At the r2SCAN level, SrSc2F8 in C2/m shows a strongest Raman line of 223 cm-1, a strongest Raman line percent of area of 19, a strongest Raman line efficiency of 16 ×10⁻⁹ per cm per sr, a total Raman efficiency of 86 ×10⁻⁹ per cm per sr and a mean electronic permittivity of 2.63. According to r2SCAN, Ag2GeTeO6 in R3 has a strongest Raman line of 682 cm-1, a strongest Raman line percent of area of 67, a strongest Raman line efficiency of 1600 ×10⁻⁹ per cm per sr, a total Raman efficiency of 2400 ×10⁻⁹ per cm per sr and a mean electronic permittivity of 4.38. At the r2SCAN level, CuAl2AsSe2 in I-4m2 shows a strongest Raman line of 163 cm-1, a strongest Raman line percent of area of 55, a strongest Raman line efficiency of 1900 ×10⁻⁹ per cm per sr, a total Raman efficiency of 3400 ×10⁻⁹ per cm per sr and a mean electronic permittivity of 7.35. According to r2SCAN, Ho3GaO6 in Cmc21 has a strongest Raman line of 652 cm-1 and a mean electronic permittivity of 3.86. According to r2SCAN+rVV10 and r2SCAN, C10H10LiNO3 in C2 has a strongest Raman line of 146 cm-1, a strongest Raman line percent of area of 10, a strongest Raman line efficiency of 210 ×10⁻⁹ per cm per sr, a total Raman efficiency of 2000 ×10⁻⁹ per cm per sr and a mean electronic permittivity of 2.90. According to r2SCAN, Pb3Zr2TiO9 in Cm has a strongest Raman line of 144 cm-1, a strongest Raman line percent of area of 12, a strongest Raman line efficiency of 240 ×10⁻⁹ per cm per sr, a total Raman efficiency of 2000 ×10⁻⁹ per cm per sr and a mean electronic permittivity of 5.71. Experimentally, Ge (cubic, Fd-3m) has an electronic permittivity of 16. According to r2SCAN, type-II clathrate germanium has a strongest Raman line of 78 cm-1, a strongest Raman line percent of area of 26, a strongest Raman line efficiency of 750 ×10⁻⁹ per cm per sr, a total Raman efficiency of 2800 ×10⁻⁹ per cm per sr and a mean electronic permittivity of 11.57. In experiments on SrClF (P4/nmm), the electronic permittivity is 2.71 (in the basal plane). According to r2SCAN, matlockite-type SrClF in P4/nmm has a strongest Raman line of 295 cm-1, a strongest Raman line percent of area of 39, a strongest Raman line efficiency of 11 ×10⁻⁹ per cm per sr, a total Raman efficiency of 29 ×10⁻⁹ per cm per sr and a mean electronic permittivity of 2.76. At the r2SCAN level, LiBaB9O15 in R3c shows a strongest Raman line of 212 cm-1, a strongest Raman line percent of area of 14, a strongest Raman line efficiency of 8.8 ×10⁻⁹ per cm per sr, a total Raman efficiency of 62 ×10⁻⁹ per cm per sr and a mean electronic permittivity of 2.40.